[DFT-r2SCAN] LuAuSi in P-6m2: 5d orbital population per Lu atom (occupied states) = 2.3, occupied Lu 5d band center relative to the Fermi level = -3.79 eV, 4f orbital population per Lu atom (occupied states) = 14, occupied Lu 4f band center relative to the Fermi level = -5.66 eV, 5d orbital population per Au atom (occupied states) = 9.5, occupied Au 5d band center relative to the Fermi level = -6.30 eV
[DFT-r2SCAN] tetragonal Mn2Fe in I4/mmm, tetragonal: volume-normalized absorption cross section of a small nanosphere in water (400–700 nm) = 16 μm²/μm³, volume-normalized absorption cross section of a small nanosphere in water (700–1350 nm) = 3.7 μm²/μm³
[r²SCAN+rVV10] tetragonal Ag2ZnSiTe4 in I-4, tetragonal: maximum phonon wavenumber = 355 cm⁻¹, maximum ω_LO(Γ) = 347 cm⁻¹, ⟨ω_ph⟩ = 132 cm⁻¹, equivalent Debye temperature for the first phonon frequency moment = 253 K, maximum phonon gap = 147 cm⁻¹, ZPVE = 24.6 meV per atom
[r²SCAN+U] rhombohedral LiNpBr6 in R-3, rhombohedral: average QTAIM charge of Li = 0.92 e, average QTAIM charge of Np = 2.17 e, average QTAIM charge of Br = -0.52 e
[DFT-r2SCAN] HgBeS2 in I-42d, (101) surface, ending in half a plane of S over Hg: occupied surface-state energy referenced to the valence band top = 0.80 eV, directionally averaged tensile surface stress = -0.1 N/m
[DFT-r2SCAN] hexagonal Nd3CoGaS7 in P63, hexagonal (remark: 4f levels left out): ΔE_hull = 11 meV per atom, density ρ = 4.95 g/cc, non-4f contribution to the total magnetic moment = 0.00 μB per formula unit
[DFT-r2SCAN] cubic LiMgPdSn in F-43m, cubic, (110) facet, 6.8 Å film: DOS within ~0.2 eV of E_F = 0.385 states/eV per atom
[DFT-r2SCAN] orthorhombic V2Rh3Pd3 in Pmmm, orthorhombic: principal EFG component V_zz at the V site = -0.76 ×10²¹ V/m², V quadrupolar asymmetry parameter η_Q = 0.96, unsigned quadrupole coupling constant (QCC) of V = 0.954 MHz, highest pure quadrupole resonance frequency of vanadium = 0.184 MHz
[r²SCAN+rVV10] SrGa4 (112) grown on TiN (100): work of separation (WoS) = 1.15 J/m², shortest interfacial contact distance = 2.68 Å, CPD = 1.08 eV
[r²SCAN+rVV10] orthorhombic DySBr in Pmmn, orthorhombic: elastic stiffness C11 = 80.6 GPa, elastic stiffness C12 = 23.8 GPa, elastic stiffness C13 = 12.2 GPa, elastic stiffness C22 = 121 GPa, elastic stiffness C23 = 13.9 GPa, elastic stiffness C33 = 18.3 GPa
[r²SCAN, from the optical spectrum] 1T-TaS2 in P-3m1: plasma frequency of the Drude term = 4.82 eV; vs experiment: TaS2 (P63/mmc): plasma energy 2.98 eV (roughly, in the basal plane, from the integrated optical conductivity, on a single crystal)
[SevenNet-0 (machine-learned potential)] hexagonal VFeSb in P63/mmc, hexagonal, -1.5% uniaxial strain along [1-100] (remark: doubtful: the cells may differ in a second way, such as a distortion that only some of them made, so their differences needn't come from the stated change): E(ε) − E(0) = -4.171 meV per atom, uniaxial stress σ (positive in tension) = 3.433 GPa
[r²SCAN+U] FeO in C2/m: V/N = 10 Å^3/atom; vs experiment: FeO (R-3m): volume 10.07 Å³/atom (8 K, diffraction)
[r²SCAN+rVV10] K2O (110) grown on Cu3TaS4 (110): work of separation (WoS) = 1.42 J/m², shortest interfacial contact distance = 1.74 Å, interface dipole potential = -1.32 eV
[DFT-r2SCAN] monoclinic Pu2C2I in C2/c, monoclinic: principal EFG component V_zz at the C site = -3.45 ×10²¹ V/m², C quadrupolar asymmetry parameter η_Q = 0.34, principal EFG component V_zz at the I site = 13.2 ×10²¹ V/m², I quadrupolar asymmetry parameter η_Q = 0.62, unsigned quadrupole coupling constant (QCC) of I = 219 MHz, highest pure quadrupole resonance frequency of iodine = 61.8 MHz
[DFT-r2SCAN] orthorhombic BaCuScSeS2 in Cmcm, orthorhombic: maximum phonon wavenumber = 312 cm⁻¹, maximum ω_LO(Γ) = 312 cm⁻¹, ⟨ω_ph⟩ = 165 cm⁻¹, equivalent Debye temperature for the first phonon frequency moment = 317 K, maximum phonon gap = 0 cm⁻¹, ZPVE = 30.8 meV per atom
[r²SCAN+rVV10] a-PbO-Bi2O3-WO3 (molar ratio 57.1:24.2:18.6) (remark: a learned potential made the glass): minimum thermal conductivity κ_min at room temperature from the Cahill model = 0.38 W/mK, glass-limit thermal conductivity from Cahill's formula for T ≫ Θ_D = 0.39 W/mK, P-wave velocity V_P = 2.35 km/s, S-wave velocity = 1.25 km/s
[r²SCAN shifted to the HSE06 gap] rock salt InN in Fm-3m, cubic: static index of refraction (electronic only) = 2.81, ε_inf = 7.89, refractive index at 589 nm = 3.09, lowest photon energy with direct absorption coefficient α_dir ≥ 1 μm⁻¹ = 1.84 eV, calculated offset of the absorption onset above the band gap = 0.88 eV, lowest photon energy with direct absorption coefficient α_dir ≥ 10 μm⁻¹ = 3.10 eV; vs experiment: InN (P63mc): electronic permittivity 8.4; InN (wurtzite, P63mc): refractive index 2.8 (at 555 nm, 300 K)
[DFT-r2SCAN] rhombohedral AgInS2 in R-3m, rhombohedral: V/N = 20 Å^3/atom; vs experiment: volume 19.76 Å³/atom (diffraction)
[DFT-r2SCAN] cubic Ti2WGa in Fm-3m, cubic: density ρ = 9.28 g/cc, formation energy ΔE_cp relative to the most competing phases = 82 meV per atom, cohesive energy (E_coh) = 5.33 eV atom⁻¹, N(E_F) = 0.65 per eV per atom
[r²SCAN+rVV10] a-Si0.74Mg0.18La0.08O1.14N0.42 (remark: a learned potential made the glass): specific heat capacity in the harmonic approximation at 500 K = 0.850 kJ/(kg K), specific heat capacity in the harmonic approximation at 600 K = 0.902 kJ/(kg K)
[DFT-r2SCAN] La8PtIn2 in C2/m: bulk modulus B = 43 GPa
[DFT-r2SCAN] tetragonal V2ZnGa in P4/mmm, tetragonal: L* value = 78, a* = 2, CIELAB b* = -4, metric chroma C*_ab = 4
[DD-RSH-CAM] monoclinic YIn3S6 in P21/m, monoclinic, point defect In(S), site 2e at 0.1 0.25 0.45 (remark: further charges may be stable; From another starting structure this defect rearranged the whole cell, so a lower form exists, its energies are upper limits, and its levels may be wrong): trap level E_t − E_v (3+/+) = 1.63 eV, trap depth E_c − E_t (3+/+) = 0.53 eV, trap level E_t − E_v (+/0) = 1.75 eV, trap depth E_c − E_t (+/0) = 0.41 eV, trap level E_t − E_v (0/-) = 1.84 eV, trap depth E_c − E_t (0/-) = 0.32 eV
[DFT-r2SCAN] tetragonal ScTi2Pt9 in P4/mmm, tetragonal: maximum ρλ over the transport axes = 29.5 ×10⁻¹⁶ Ω m²
[DFT-r2SCAN] cubic MgPtIn in F-43m, cubic, (110) facet, 8.9 Å film: calculated band-gap energy = 0.0 eV
[DFT-r2SCAN] Cs4Sn4Br5Cl7 in Pm (remark: doubtful: the cell and its end members may not have kept one structure): energy of mixing ΔE_mix (reference states: CsSnBr3 and CsSnCl3, both in space group Pnma) = 4.947 meV per atom
[r²SCAN + spin-orbit coupling] orthorhombic Fe3Co3Ga2 in Pmmm, orthorhombic: magnetocrystalline anisotropy K = 0.51 MJ/m³, magnetic anisotropy ΔE = 0.050 meV per magnetic atom, magnetic anisotropy field H_K = 0.85 T, κ (magnetic hardness) = 0.53, theoretical maximum energy product = 448 kJ/m³, spin magnetisation = 1.50 T
[r²SCAN+rVV10] Cr2AlC (0001) grown on La2O2Se (01-11): shortest interfacial contact distance = 2.04 Å, interface dipole potential = 2.22 eV
[DFT-r2SCAN] orthorhombic Zr3RhIr2 in Immm, orthorhombic: volume-normalized absorption cross section of a small nanosphere in water (400–700 nm) = 12 μm²/μm³, volume-normalized absorption cross section of a small nanosphere in water (700–1350 nm) = 4.3 μm²/μm³
[OFR2] trigonal PdTe2 in P-3m1, trigonal: V/N = 24 Å^3/atom; vs experiment: volume 23.90 Å³/atom (113 K, diffraction)
[DFT-r2SCAN] monoclinic Sc4SeS5 in C2/m, monoclinic, (001) facet, terminated by a half layer of S over S and Sc, from the bulk band edges: surface IP = 6.5 eV